| crystal | symmetry | case | measured | theory | result |
|---|---|---|---|---|---|
| Mg2HgCdSe4 | I-42m | fluorine dopant on a selenium site, in the growth that favours it most | - | r2SCAN+rVV10 with HSE06 band edges | formation energy with Fermi level in mid gap 1.23 eV |
| LaAsS3 | Pna21 | - | - | DFT (r2SCAN) | bulk modulus 47 GPa |
| TaGa3 | I4/mmm | holes | - | HSE06+SOC | Seebeck coefficient at 600 K (doping 1e+18 per cm³) -14 μV/K; Seebeck coefficient at 600 K (doping 1e+19 per cm³) -13 μV/K; Seebeck coefficient at 600 K (doping 1e+20 per cm³) -10 μV/K; Seebeck coefficient at 600 K (doping 1e+21 per cm³) 27 μV/K |
| Pr6N3S4Br | Pnma | - | volume 22.57 Å³/atom (diffraction) | DFT (r2SCAN) | volume 23.2 Å³ per atom |
| Rb3Au3Bi2 | R-3m | - | - | r2SCAN+rVV10 | mean electron effective mass 0.28 electron masses |
| Ba2InIrO6 | C2/m | - | - | DFT (r2SCAN) | electrons per atom (filled shells, Ir 5d) 6.3; band centre from the valence band top (filled shells, Ir 5d) -4.53 eV; electrons per atom (filled shells, O 2p) 5.0; band centre from the valence band top (filled shells, O 2p) -3.43 eV |
| ScPtZn2 | Fm-3m | - | - | DFT (r2SCAN) | permittivity at 633 nm (ε1) 2.6; permittivity at 633 nm (ε2) 23 |
| Ba3SbBO3 | P63/mmc | holes | - | r2SCAN+SOC | Seebeck coefficient at 300 K (doping 1e+18 per cm³) 647 μV/K; Seebeck coefficient at 300 K (doping 1e+19 per cm³) 448 μV/K; Seebeck coefficient at 300 K (doping 1e+20 per cm³) 250 μV/K; Seebeck coefficient at 300 K (doping 1e+21 per cm³) 54 μV/K |
| K3Sc2NpTe6 | C2/m | - | - | r2SCAN+rVV10 shifted to the HSE06 gap | calculated onset above band gap 0.24 eV; onset of direct absorption at 10 per μm 2.15 eV; direct absorption at 589 nm 8.1 per μm; efficiency of an ideal solar cell 0.5 μm thick by direct absorption 24.3 % |
| Ba3Ge2B6O16 | P-1 | (011) surface, ending in O over O and B | - | DFT (r2SCAN) | filled surface states above valence top 0.24 eV; tensile surface stress averaged over directions 0.5 N/m |
| Pa3Be2Si4 | C2/m | - | - | DFT (r2SCAN) | states at the Fermi level per eV per atom of its element (Pa 6d) 0.39; states at the Fermi level per eV per atom of its element (Pa 5f) 1.58; states at the Fermi level per eV per atom of its element (Si 3p) 0.13 |
| Ag2AuAlF6 | C2/m | - | - | r2SCAN+SOC | undoped conductivity over relaxation time (best conducting, 900 K) 0.00045 ×10¹⁸ per Ω m s; undoped conductivity over relaxation time (second, 900 K) 0.00019 ×10¹⁸ per Ω m s; undoped conductivity over relaxation time (third, 900 K) 0.00012 ×10¹⁸ per Ω m s |
| β-GaO(OH) | Pmn21 | - | - | DFT (r2SCAN) | electron Frohlich coupling 1.40; electron polaron binding 120 meV; electron polaron mass 0.40 m_e; mean longitudinal polar phonon 84 meV |
| Gd2GeO5 | P21/c | - | - | N12-SX | calculated widest gap near the Fermi level 5.444 eV; calculated gap between filled and empty levels 5.444 eV; largest spin moment on one atom 6.836 μB |
| BiTaO4 | P2/c | - | BiTaO4 (Pnna): volume 13.72 Å³/atom (diffraction) | DFT (r2SCAN) | volume 13.3 Å³ per atom |
| Ca2In17 | R-3m | - | - | DFT (r2SCAN) | states at the Fermi level 0.38 per eV per atom |